First-principles data

Task: estimate the r2SCAN+rVV10 shifted to the HSE06 gap result for hexagonal Mg1 Se1 (P63/m, No. 176).
Answer: long-wavelength index of refraction 1.93, optical dielectric constant 3.71, refractive index n (λ = 589 nm) 2.00, double refraction at long wavelengths 0.023, birefringence (λ = 589 nm) 0.026 and Abbe number 19
When Mg1 Se1 (phase not stated) is measured, the refractive index is 2.42 (at 589 nm). When Mg1 Se1 (rock-salt, Fm-3m) is measured, the electronic permittivity is 5.95.

Task: estimate the r2SCAN+rVV10 result for a Pnma LaLuO3(100)/I-42d CuGaSe2(110) stack.
Answer: work of interfacial separation 1.12 J m-2, d_min (film–substrate) 1.85 Å and interface dipole -0.844 eV

Q: What does DFT-r2SCAN give for NaTi2(PO4)3 (R-3c)?
A: The dω_max/dP is 6.5 cm-1/GPa, the mode Grüneisen parameter γ(ω_max) is 0.61, the minimum of −∂ln ωi/∂ln V over modes with ωi ≥ 50 cm-1 is -21.6 and the modulus of volume elasticity is 114 GPa.

Q: What does DFT-r2SCAN give for monoclinic Cs4 F19 H2 Hf3 Na1 (P21/m, No. 11)?
A: The cell volume per atom is 16.9 Å³ per atom.

Task: estimate the DFT-r2SCAN result for MnFeAl2 (Pmmm).
Answer: imaginary part of the interband dielectric function at 3 eV 17 and imaginary part of the interband dielectric function at 5 eV 9.9

Task: estimate the DFT-PBEsol result for OsB (I41md).
Answer: electronic DOS in a window of about ±0.2 eV centered on the Fermi energy 0.532 states/eV per atom, ⟨vF⟩ 3.916 10⁵ m/s, intraband plasma frequency ωp (isotropic average) 5.083 eV, basal-plane Drude plasma energy ħω_p 5.221 eV, intraband plasma energy for polarisation parallel to the c axis 4.796 eV and orientationally averaged ρλ figure of merit 8.987 10⁻¹⁶ Ω m²

Task: estimate the DFT-r2SCAN result for tetragonal Al1 Au12 Cu3 (P4/mmm, No. 123).
Answer: free-carrier plasma energy without interband screening 6.92 eV, lowest unscreened intraband plasma energy over electric-field directions 6.64 eV, −ε′/ε″ (633 nm) 2.3, solar absorptance at zero transmittance 23 %, daylight transmittance of a 10 nm film 50 % and hyperbolic bandwidth 0.00 eV

Q: What does DFT-PBEsol give for orthorhombic I1 Sb1 Se1 (Pnma, No. 62)?
A: The enthalpy of formation is -0.32 eV atom⁻¹.
As measured, it has a formation enthalpy of -77.31 kJ/mol (powder, 298 K, electromotive force).